We ran DFT (r2SCAN) on Ba3PbV4O14 [P-1] and found that its cell volume per atom is 16.1 Å^3/atom.

When RaCuOsO5 [C2/c] is calculated with r2SCAN+U, the cell volume per atom is 14.2 Å^3/atom.

When HfTiZr4Ga4 [P4/m] is calculated with hybrid DFT (HSE06), the cell volume per atom is 19.4 Å^3/atom.

We ran DFT (r2SCAN) on Mo2OsB2 [Pnnm] and found that its cell volume per atom is 11.1 Å^3/atom.

We ran rev-vdW-DF2 on Sr2Te5Cl2 [P-4m2] and found that its cell volume per atom is 32.4 Å^3/atom.

When VCoP [P2_1/m] is calculated with DFT (r2SCAN), the cell volume per atom is 11.4 Å^3/atom.

When MnPd3Ga2 [P2/m] is calculated with DFT (r2SCAN), the cell volume per atom is 14.6 Å^3/atom.

When CrNi5Rh2 [Pbam] is calculated with DFT (r2SCAN), the cell volume per atom is 11.7 Å^3/atom.

When Au8AgPb2 [C2/m] is calculated with PET-OMAD-S (machine-learned potential), the cell volume per atom is 19.6 Å^3/atom.

When MgCu4Si2 [R-3m] is calculated with DFT (r2SCAN), the cell volume per atom is 13.8 Å^3/atom.

When Ta3Mo2 [R-3m] is calculated with OFR2, the cell volume per atom is 16.7 Å^3/atom.

When PbTe [Pm-3m] is calculated with DFT (LDA), the cell volume per atom is 28.8 Å^3/atom. Experiment gives PbTe (Fm-3m) a volume of 33.61 Å³/atom (298 K, diffraction).